{"compound": "RuTlLiBr₆", "space_group": "P312, no. 149", "method": "r2SCAN+rVV10", "per-atom electron population of the occupied Tl(6s) states": 1.9, "occupied Tl 6s band center relative to the valence band maximum [eV]": -3.88, "per-atom electron population of the occupied Tl(6p) states": 0.9, "per-atom electron population of the occupied Ru(4d) states": 6.5, "occupied Ru 4d band center relative to the valence band maximum [eV]": -2.98, "per-atom electron population of the occupied Br(4p) states": 5.3}
{"compound": "AgZr₄Mg", "space_group": "P4/mmm, no. 123", "method": "r²SCAN", "stiffness matrix element C11 [GPa]": 133, "stiffness matrix element C12 [GPa]": 24.8, "stiffness matrix element C13 [GPa]": 67.1, "stiffness matrix element C33 [GPa]": 77.9, "stiffness matrix element C44 [GPa]": 55.9, "stiffness matrix element C66 [GPa]": 15.3}
{"compound": "AlGeO₃", "space_group": "P3̄1m, no. 162", "system": "positive charge carriers (holes)", "method": "HSE06+SOC", "peak τ-scaled power factor σS²/τ at 300 K [×10¹⁰ W/(m K² s)]": 6.5, "peak τ-scaled power factor σS²/τ at 600 K [×10¹⁰ W/(m K² s)]": 24, "peak τ-scaled power factor σS²/τ at 900 K [×10¹⁰ W/(m K² s)]": 45}
{"compound": "CdCu₂O₄", "space_group": "I4₁/a, no. 88", "system": "(211) facet", "method": "r2SCAN+U+rVV10", "remark": "may be polar", "surface energy γ [J/m2]": 1.6}
{"compound": "AgAsS₂", "space_group": "Cc, no. 9", "method": "r²SCAN", "hull distance [meV/atom]": 27, "cohesive energy Ec [eV atom⁻¹]": 3.06, "mass per unit volume [g/cm³]": 4.80, "experiment": "AgAsS2 (smithite, C2/c): density 4.93 g/cm³ (calculated from X-ray cell)"}
{"compound": "Cd4SSe3", "space_group": "Pm", "system": "-0.8% biaxial strain in the (001) plane", "method": "r2SCANh", "calculated VBM–CBM gap [eV]": 1.7}
{"compound": "Ag₆SiO₈Se", "space_group": "I4₁/amd, no. 141", "system": "strontium on the silver site (Sr_Ag), Wyckoff position 8e at (0, 0.25, 0.11), chemical potentials fixed by the host's decomposition products", "method": "r2SCAN with HSE06 band edges", "defect formation energy at the valence band maximum (q = +1) [eV]": 1.29, "defect formation energy at the valence band maximum (q = 0) [eV]": 1.95}
{"compound": "CdZnSn2Sb4", "space_group": "I-4", "system": "at 300 K", "method": "r2SCAN+rVV10", "lattice thermal conductivity κL in the a direction [W m-1 K-1]": 7.2, "LTC along the b-axis [W m-1 K-1]": 7.2, "LTC along the c-axis [W m-1 K-1]": 6.9}
{"compound": "VCu₃Se₃Te", "space_group": "R3m, no. 160", "method": "GGA-PBEsol", "lowest Γ-point phonon frequency excluding acoustic modes (imaginary reported as negative) [cm^-1]": 69.36}
{"compound": "CoCdO₂", "space_group": "P4/mmm, no. 123", "method": "vdW-DF2", "formation energy [eV atom⁻¹]": -0.9}
{"compound": "MoDyO₄Cl", "space_group": "C2/m, no. 12", "method": "r²SCAN", "formation energy [eV atom⁻¹]": -2.8}
{"compound": "ZnSe", "space_group": "R3m", "method": "Stillinger-Weber (force field)", "V/N [Å³ per atom]": 23, "experiment": "ZnSe (F-43m): volume 22.76 Å³/atom (diffraction)"}